First-principles data

vdW-DF2 predicts that Mn₂NiZnC (P4/mmm, No. 123) has a ΔH_f of -0.01 eV per atom.
r2SCAN predicts that Mo₆SbAs (Pm-3, No. 200) has a density of electronic states g(E) within roughly 0.4 eV on either side of the Fermi level of 0.655 states/eV per atom, a Voigt–Reuss–Hill shear modulus of 99.49 GPa, an E_VRH of 262.2 GPa, an enthalpy of mixing ΔH_mix from the Pm-3n end members Mo₃As and Mo₃Sb of 22.58 meV atom⁻¹, a Poisson's ratio (Hill) of 0.318 and a polycrystalline P-wave velocity of 6.064 km s⁻¹.
r2SCAN+rVV10 gives LiO₂ (R-3m, No. 166) a ΔH_f of -1.04 eV per atom.
r2SCAN+SOC predicts that n-type conduction in CaSnTeO₆ (P-31c, No. 163) has a S at carrier concentration 1e+18 cm⁻³ and T = 900 K of -533 μV K⁻¹, a S at carrier concentration 1e+19 cm⁻³ and T = 900 K of -337 μV K⁻¹ and a S at carrier concentration 1e+20 cm⁻³ and T = 900 K of -157 μV K⁻¹.
r2SCAN shifted to the HSE06 gap predicts that MnGe₂Te₂F₂ (P-4m2, No. 115) has a calculated onset–gap separation (E_onset − E_gap) of 1.34 eV, an optical absorption edge at 10 μm⁻¹ (direct transitions only) of 2.11 eV, a direct contribution to the absorption coefficient at 589 nm of 9.4 per μm and an ideal solar conversion efficiency of a 0.5 micron thick PV cell without phonon-assisted absorption of 5.0 %.
r2SCAN gives CaB₂C₂ (I4/mcm, No. 140) (600 K) a phonon thermal conductivity of 20 W/(m K), a phonon thermal conductivity of the isotopically pure crystal of 21 W/(m K), a polycrystalline lattice thermal conductivity (100 nm grain size) of 17 W/(m K), a phonon thermal diffusivity of 6.2 mm²/s, a volumetric specific heat at constant volume of 3.18 MJ/(m³ K) and an anharmonic phonon line width in % of frequency (heat-capacity-weighted average) of 1.2.
optB88-vdW predicts that Ta₄CoP (P4/mcc, No. 124) has a density of electronic states g(E) within roughly 0.4 eV on either side of the Fermi level of 0.743 states/eV per atom.
rev-vdW-DF2 predicts that Hf₅ZrZn₂O₂ (Amm2, No. 38) (under an applied pressure of 16 GPa) has a calculated bandgap of 0.00 eV.
r2SCAN gives Ca₃Ta₂O₈ (Cmce, No. 64) a calculated smallest same-k valence-to-conduction gap with SOC of 5.18 eV.
r2SCAN predicts that Li₂Zn₃P₂H₂ (I-42d, No. 122) has a ΔH_f of -0.31 eV per atom.
GW (G0W0@HSE06) predicts that MgHgSn₂As₄ (I-4, No. 82) has a calculated direct band gap of 0.56 eV, a quasiparticle weight at the valence band maximum of 0.74, a quasiparticle residue at the bottom of the conduction band of 0.76, a calculated electronic band gap E_g with SOC included of 0.47 eV and a calculated smallest same-k valence-to-conduction gap with SOC of 0.47 eV.
PBEsol gives wurtzite CdTe (P63mc) (-0.8% biaxial strain in the (10-10) plane) a V/N of 33.6 Å^3/atom. In the lab, unstrained CdTe (F-43m) shows a volume of 34.01 Å³/atom (diffraction).
r2SCAN gives In₂V₂O₇ (Fd-3m, No. 227) a bulk modulus B of 213 GPa.
r2SCAN gives silicon-site beryllium in orthorhombic MgSiN₂ (1 out of 8) a M_tot per cell of 2 μB and a maximum spin magnetic moment on a single atom of 0.419 μB.
r2SCAN gives Sc₂Mg₂Ti (I4/mmm, No. 139) a relative change in magnetic moment per unit volumetric strain, (dM/M)/(dV/V) of 1.27 and a bulk modulus (K) of 53.5 GPa.
r2SCAN+rVV10 predicts that an α-Al(110)/trigonal ZrTe₂(0001) stack has a work of separation of 0.574 J m⁻², a shortest distance across the interface of 2.77 Å and a contact potential of -0.909 eV.
r2SCAN predicts that Pd₄GaAl₃ (R-3m, No. 166) has an average net Bader charge per Pd atom of -1.49 e, an average net Bader charge per Ga atom of 0.50 e and an average net Bader charge per Al atom of 1.83 e.
r2SCAN predicts that SrCa₂WN₄ (Pmn2₁, No. 31) has a CBM effective mass of 0.93 m0.
r2SCAN gives Ta₃VIr₄ (P2/m, No. 10) an occupation n_5d per Ta atom of 3.9, a DOS-weighted average of E − E_F over occupied Ta 5d states of -3.11 eV, an occupation n_3d per V atom of 3.9, a DOS-weighted average of E − E_F over occupied V 3d states of -1.70 eV, an occupation n_5d per Ir atom of 7.9 and a DOS-weighted average of E − E_F over occupied Ir 5d states of -3.45 eV.
r2SCAN+rVV10 gives amorphous As13Te87 (remark: a learned potential made the glass) a c_v (harmonic, 500 K) of 0.205 J/(g K) and a c_v (harmonic, 600 K) of 0.205 J/(g K).
r2SCAN+U gives CuCrTeO₆ (P4₂nm, No. 102) a plasma energy of 0.93 eV, an rms band velocity at the Fermi level of 1.26 ×10⁵ m/s, a figure of merit ρ_0λ of 76.0 ×10⁻¹⁶ Ω m², a minimum plasma energy ħω_p of 0.31 eV, an ω_p,max of 1.12 eV and an electrical resistivity times electron mean free path (ρ·λ) for transport along the best axis of 52.9 ×10⁻¹⁶ Ω m².
r2SCAN+U predicts that the (0 1 0) VO surface (Pmmn, No. 59) (terminated by VO over VO) has a local moment on the vanadium atoms nearest the surface of 2.17 μB.
r2SCAN+rVV10 predicts that BiIn₂Se₄I (Pnma, No. 62) has a vibrational contribution to the free energy at 50 K of 20 meV atom⁻¹, a vibrational contribution to the free energy at 100 K of 12 meV atom⁻¹, a vibrational contribution to the free energy at 200 K of -17 meV atom⁻¹, a vibrational contribution to the free energy at 298 K of -57 meV atom⁻¹, a vibrational contribution to the free energy at 600 K of -225 meV atom⁻¹ and a vibrational contribution to the free energy at 1000 K of -509 meV atom⁻¹.
r2SCAN0 predicts that PbGeSTe (Cm, No. 8) has a calculated lowest direct bandgap of 1.477 eV.
r2SCAN+rVV10 predicts that ZrCl₃ (P6₃/mcm, No. 193) has an occupation n_4d per Zr atom of 2.4, a DOS-weighted average of E − E_F over occupied Zr 4d states of -4.80 eV, an occupation n_3p per Cl atom of 5.3 and a DOS-weighted average of E − E_F over occupied Cl 3p states of -5.72 eV.
PBEsol+DMFT gives Ti₂WAl₂ (C2/m, No. 12) (under an applied pressure of 15 GPa) a largest long-lived d-shell local moment in the paramagnetic state of 0.124 μB, an instantaneous d-shell moment (maximum over sites) of 1.636 μB and a quasiparticle mass renormalisation of 1.133.
r2SCAN gives Sr₃PtGa₃Ge₂ (P-62m, No. 189) a ΔH_f of -0.64 eV per atom.
r2SCAN+rVV10 gives C₁₆H₂₄MnN₆O₁₀S₄ (P-1, No. 2) an E_above_hull of 200 meV atom⁻¹, an E_coh of 4.58 eV per atom and a volumetric mass density of 1.79 g/cm³.
r2SCAN+rVV10 shifted to the HSE06 gap gives C₁₁H₈F₇N₂O₃PS (Pc, No. 7) a refractive index in the long-wavelength limit of 1.67, an ε_∞ of 2.80, a n at 589 nm of 1.71, a double refraction at long wavelengths of 0.222, a birefringence Δn at 589 nm of 0.250 and an Abbe's number of 25.
r2SCAN predicts that EuIrGa₂ (Cmcm, No. 63) has an avg. Bader vol. (Eu) of 19.8 Å3, an avg. Bader vol. (Ir) of 24.5 Å3 and an avg. Bader vol. (Ga) of 18.0 Å3.
r2SCAN+rVV10 gives a Pt(111) coating on LiCl(110) (rock salt type) (remark: this method failed a lab check: a work of adhesion's change between two substrates) a work of separation of 0.660 J m⁻², a work of adhesion (capped at twice the metal surface energy) of 0.663 J m⁻² and a contact angle (CA) of 133 deg.
r2SCAN gives Sr₃Th₂UN₆ (C2/m, No. 12) a ρλ figure of merit along the worst transport axis of 51.0 ×10⁻¹⁶ Ω m².